According to r2SCAN+rVV10, LaOBr on HfS3 has a binding energy Eb of 12.9 meV/Å^2, a van der Waals gap of 3.44 Å and an interfacial dipole shift of -0.0146 eV.
According to r2SCAN, Ti3Ni2Si3 [Cmcm] has an imaginary dielectric function ε2 (interband only) at 3 eV of 13 and an imaginary dielectric function ε2 (interband only) at 5 eV of 10.
According to r2SCAN, Ta2Ti3CN4 [P3m1] has a density of states within about 0.2 eV of the Fermi energy of 0.357 states/eV per atom, a DOS spin polarization near EF of 18.72 % and a largest atomic spin magnetic moment of 0.501 Bohr magnetons.
At the r2SCAN level, Ba2Ti6O11N2 [Cm] shows a mean Bader effective charge QB of Ba of 1.64 e, a mean Bader effective charge QB of Ti of 2.25 e, a mean Bader effective charge QB of O of -1.25 e and a mean Bader effective charge QB of N of -1.50 e.
According to r2SCAN, LaRh3Ge2 [P6/mmm] has a spectral reflectance R(λ) at 450 nm of 42 %, a spectral reflectance R(λ) at 550 nm of 60 %, a spectral reflectance R(λ) at 633 nm of 64 % and a spectral reflectance R(λ) at 650 nm of 63 %.
According to r2SCAN+rVV10, K2InCl4F [P4/mmm] has an E_hull of 0.0 meV atom⁻¹, a cohesive energy Ec of 3.49 eV atom⁻¹ and a mass density of 2.73 g/cm³.
According to r2SCAN, Sr4CuZnW2O12 [P4/m] has an energy separation to the next valence band of the same spin of 0.66 eV.
At the r2SCAN level, Ag2ScInO4 [P-3m1] shows a number of electrons in occupied 5p states per In atom of 0.7, a band center ε_5p − E_VBM of occupied In states of -3.84 eV, a number of electrons in occupied 2p states per O atom of 5.0 and a band center ε_2p − E_VBM of occupied O states of -3.02 eV.
At the r2SCAN level, LaSbO4 [P21/c] shows a r2SCAN-BTE κl ∥ a at 300 K of 3.08 W/(m·K), a b-axis κl at T = 300 K obtained by solving the BTE with the r²SCAN functional of 4.81 W/(m·K), a lattice thermal conductivity along the c axis at 300 K (BTE, r2SCAN) of 5.20 W/(m·K), a Λ50 at 300 K (phonon BTE, r2SCAN) of 36.2 nm, an isotopically pure average lattice thermal conductivity at 300 K (r2SCAN, BTE) of 4.38 W/(m·K) and a relative weight of four-phonon processes in the scattering of heat-conducting phonons at 300 K (r2SCAN Boltzmann transport) of 8.9 %.
According to r2SCAN+rVV10, CsAgBrF [P63mc] has a basal-plane hole effective mass of 0.94 m₀ and a hole effective mass along c of 38 m₀.
According to r2SCAN+rVV10, Cs2PbPdCl6 [Fm-3m] has a principal component of the electric field gradient at the cesium site of 0.022 ×10²¹ V/m², a η of the EFG at Cs of 0.00, a Cs NQCC (absolute value) of 0.0018 MHz, a highest NQR transition frequency for Cs of 0.0004 MHz, a principal component of the electric field gradient at the lead site of -3.21 ×10²¹ V/m² and a η of the EFG at Pb of 0.00.
At the r2SCAN+rVV10 level, R-3c Al6Ge5(10-11) on P63mc ZnO(11-20) shows a smallest cross-interface atomic separation of 1.77 Å and an interface dipole (ID) of -0.102 eV.
At the r2SCAN+U+rVV10 level, ZrV2O6 [P21/c] shows a net spin moment of 0.2 μB per atom.
According to r2SCAN+rVV10, Sb5Se5S2 [C2/m] has a mean energy of the filled sulfur 3p states measured from the Fermi level of -4.23 eV.
According to r2SCAN, quaternary Heusler MnCoNiSn [F-43m] (-0.5% biaxial strain in the (001) plane) has a V/N of 14 Å^3/atom.
According to PBE+D3, AlB2-type ScB2 has a compression modulus of 202 GPa. As measured, it has a bulk modulus of 196 GPa (powder, high-pressure X-ray diffraction).
According to LDA, Sc2VMoGa2 [P-4m2] has a V/N of 17 Å^3/atom.
At the r2SCAN shifted to the HSE06 gap level, Gd3Si2O6Cl5 [C2/m] shows a direct absorption onset at α = 1 μm⁻¹ of 6.53 eV, a computed onset energy in excess of the band gap Eg of 0.33 eV, a direct absorption onset at α = 10 μm⁻¹ of 6.72 eV, a direct absorption coefficient at 589 nm of 0.00 per μm and an ideal solar cell efficiency for a 0.5 μm thick absorber with direct absorption only of 0.0 %.
At the r2SCAN level, ZrPt8Al2 [Immm] shows a principal component of the electric field gradient at the zirconium site of 2.11 ×10²¹ V/m², a η of the EFG at Zr of 0.24, a Zr NQCC (absolute value) of 8.99 MHz, a highest NQR transition frequency for Zr of 2.67 MHz, a principal component of the electric field gradient at the aluminum site of 1.60 ×10²¹ V/m² and a η of the EFG at Al of 0.85.
According to r2SCAN+SOC, electrons in IrAsSe [Pca21] has a Seebeck coefficient at 600 K and a carrier concentration of 1e+18 cm⁻³ of -545 μV K⁻¹, a Seebeck coefficient at 600 K and a carrier concentration of 1e+19 cm⁻³ of -349 μV K⁻¹, a Seebeck coefficient at 600 K and a carrier concentration of 1e+20 cm⁻³ of -171 μV K⁻¹ and a Seebeck coefficient at 600 K and a carrier concentration of 1e+21 cm⁻³ of -99 μV K⁻¹.
At the r2SCAN level, TlReF6 [C2/m] shows an n-type DOS effective mass of 11 m₀, an effective DOS Nc (T = 300 K) of 9.1e+20 per cm³, an energy difference from the first conduction band to the next with the same spin of 3.50 eV, an energy offset to the CBM of the other spin channel of 0.83 eV, a valence-band hole effective mass of 5.6 m₀ and a DOS effective mass m*_DOS (holes) of 7.3 m₀.
At the r2SCAN+rVV10 level, Cs2LiPuBr6 [P-3m1] shows an E_hull of 11 meV atom⁻¹, a cohesive energy Ec of 3.56 eV atom⁻¹, a mass density of 4.81 g/cm³ and a formation energy with SOC of -1.968 eV atom⁻¹.
According to HSE06, CsNa2Cd2F7 [I4/mmm] has a computed E_gap of 5.5 eV.
According to optB88-vdW, Al2NP [Cm] has an orientationally averaged effective hole mass (harmonic average) of 0.454 m₀.
At the r2SCAN level, ZnTaN2 [P4/mmm] (on the lattice of MgTaN2) shows a density of states within about 0.2 eV of the Fermi energy of 0.193 states/eV per atom, a mean carrier speed at the Fermi energy of 8.478 10⁵ m/s, a polarization-averaged intraband plasma energy of 6.374 eV, a free-carrier plasma energy in the ab plane of 6.738 eV, a c-axis Drude plasma frequency of 5.575 eV and an orientation-averaged ρλ product of 11.31 10⁻¹⁶ Ω m².
According to r2SCAN+rVV10, the (110) surface of MgCd3S4 [P-43m] (ending in MgCdS2 over Cd2S2, from the bulk band edges) has a surface electron affinity χ of 4.3 eV.
At the r2SCAN+rVV10 level, BaPuBr4 [C2/c] shows a magnetic moment at the Pu site of 5.47 Bohr magnetons.
At the r2SCAN shifted to the HSE06 gap level, Na2LuMoO4(PO4) [Ibca] shows a n∞ of 1.75, a high-frequency relative permittivity of 3.06, a refractive index at 589 nm of 1.78, a long-wavelength Δn of 0.043, an optical birefringence at 589 nm of 0.044 and an Abbe coefficient of 40.
At the r2SCAN level, Ca2Mg3Cu2 [Cmmm] (remark: metallic, and in good metals electrons carry most of the heat) shows a Pugh's ductility index (B/G) of 2.05, a longitudinal speed of sound of 4.70 km/s, a transverse elastic wave velocity vt of 2.56 km/s, a Debye velocity of 2.85 km/s, a Debye temperature θD of 297 K and a κL,min of 0.67 W/(m·K).
At the r2SCAN+rVV10 level, Cs2SnI4 [I4/mmm] shows an E_hull of 32 meV atom⁻¹, a cohesive energy Ec of 2.80 eV atom⁻¹, a mass density of 4.17 g/cm³ and a formation energy with SOC of -1.231 eV atom⁻¹.
According to r2SCAN, K2PdC2 [P-3m1] has an n-type DOS effective mass of 1.0 m₀, an effective DOS Nc (T = 300 K) of 2.6e+19 per cm³, an energy of the next conduction band above the lowest one of 1.21 eV, a valence-band hole effective mass of 0.81 m₀, a DOS effective mass m*_DOS (holes) of 9.8 m₀ and an effective valence band density of states (300 K) of 7.7e+20 per cm³.
According to r2SCAN, MgSnF4 [Pnna] has an enthalpy of formation of -3.1 eV atom⁻¹.